amorphous Zr37La36Hf27 oxynitride with 30% N
functional: r2SCAN+rVV10
remark: a learned potential made the glass; this method failed its lab check; its conductivities tend to be low
Allen-Feldman thermal conductivity (600 K): 0.872 W/(m K)

Sc4SbSe2S [P2/m]
functional: DFT-r2SCAN
absorption of a small sphere in water (400 to 700 nm): 20 μm²/μm³
absorption of a small sphere in water (700 to 1350 nm): 13 μm²/μm³

LaKGeSe4 [P21, monoclinic]
functional: r2SCAN and r2SCAN+rVV10
static dielectric constant: 10.7

Ga2AuCuTe4 [I-4, tetragonal]
functional: r2SCAN+rVV10
nearest neighbours (Cu–Te): 2.56 Å
nearest neighbours (Ga–Te): 2.63 Å
nearest neighbours (Au–Te): 2.71 Å

C22H30N4O2 [P-1, triclinic]
functional: r2SCAN+rVV10
formation energy: -0.13 eV/atom

Fe4Ni3 [I4/mmm]
functional: DFT-r2SCAN
density: 8.41 g/cm³
energy above competing phases: 11 meV/atom
cohesive energy: 4.74 eV/atom
states at Fermi level: 0.63 per eV per atom

amorphous Si39Zr31Ta30 oxide
functional: r2SCAN+rVV10
remark: a learned potential made the glass
density: 4.853 g/cm³
Young's modulus: 82.8 GPa
mean coordination of the cations: 5.09
mean bond length: 1.908 Å
formation energy: -3.16 eV/atom

thallium arsenic selenide (Tl3AsSe3) [R3m, rhombohedral]
functional: HSE06+D3
volume: 27.4 Å³/atom
experimental value: volume 28.50 Å³/atom (diffraction)

GaCu2Ni6 [P42/mnm, tetragonal]
functional: DFT-r2SCAN
quadrupole coupling size (Ga): 7.71 MHz
highest NQR line (Ga): 3.97 MHz

BaO4I2 [Ccce, orthorhombic]
functional: vdW-DF-C09
remark: doubtful: it relaxed to a cell whose proportions differ from the given one's by over 8%
volume: 20.0 Å³/atom

sulvanite-type Cu3TaSe4 [P-43m]
functional: DD-RSH-CAM with spin-orbit coupling
calculated band gap: 2.78 eV
experimental value: band gap 2.35 eV

arsenopyrite iron arsenide sulfide
functional: DFT-r2SCAN
bulk over shear modulus: 1.17
longitudinal sound speed: 7.17 km/s
transverse sound speed: 4.53 km/s
mean sound speed: 4.99 km/s
Debye temperature: 613 K
minimum lattice thermal conductivity: 1.5 W/(m K)

NiTmC2 [Amm2, orthorhombic]
functional: DFT-r2SCAN
wavelength (dip in reflectance): 420 nm
reflectance (dip in reflectance): 31 %

Ga3ZnBa4 [Pmm2, orthorhombic]
functional: DFT-r2SCAN
field gradient Vzz (Zn): -8.11 ×10²¹ V/m²
field gradient's asymmetry (Zn): 0.19
quadrupole coupling size (Zn): 23.9 MHz
highest NQR line (Zn): 7.12 MHz

PdRuMo2 [I4/mmm, tetragonal]
functional: DFT-r2SCAN
quadrupole coupling size (Ru): 1.05 MHz
highest NQR line (Ru): 0.315 MHz
field gradient Vzz (Pd): 1.41 ×10²¹ V/m²
field gradient's asymmetry (Pd): 0.00
quadrupole coupling size (Pd): 22.4 MHz
highest NQR line (Pd): 6.73 MHz

KLa(SO4)2·H2O [P3221, trigonal]
functional: DFT-r2SCAN
quadrupole coupling size (La): 21.1 MHz
highest NQR line (La): 4.04 MHz
field gradient Vzz (H): 4.14 ×10²¹ V/m²
field gradient's asymmetry (H): 0.12
quadrupole coupling size (H): 0.286 MHz
highest NQR line (H): 0.223 MHz

SnO [Cmcm], (131) surface
functional: r2SCAN+rVV10
remark: perhaps lowered by a distortion
surface energy: 0.26 J/m2

TiCu2O4 [P-1, triclinic]
functional: DFT-r2SCAN
density: 4.84 g/cm³
energy above competing phases: 103 meV/atom
cohesive energy: 5.17 eV/atom

Sc2O [Fd-3m, cubic]
functional: DFT-PBEsol
volume: 15.1 Å³/atom

manganese selenogallate (MnGa2Se4) [I-4, tetragonal]
functional: r2SCAN+DMFT at 600 K
magnetic ions' share of the states at the poorer edge of the gap by DMFT, taken as 0 if there is no gap or a wide band sets it: 0.00 %

Cd(H2PO3)2·H2O [P-1, triclinic]
functional: r2SCAN and r2SCAN+rVV10
static dielectric constant: 6.0

NpCrNa2Se4 [P2/m, monoclinic]
functional: DFT-r2SCAN
nearest neighbours (Cr–Se): 2.69 Å
nearest neighbours (Np–Se): 2.87 Å
nearest neighbours (Na–Se): 2.91 Å

Al2Ti [Cmmm, orthorhombic], (100)-plane biaxial strain: -3%
functional: DFT-r2SCAN
density of states within about 0.2 eV of the Fermi level: 0.417 states/eV per atom
energy relative to the unstrained cell: 22.92 meV/atom
mean in-plane stress, positive in tension: -8.221 GPa

Ta3TiRu4 [Im-3m]
functional: DFT-PBEsol
volume: 15.2 Å³/atom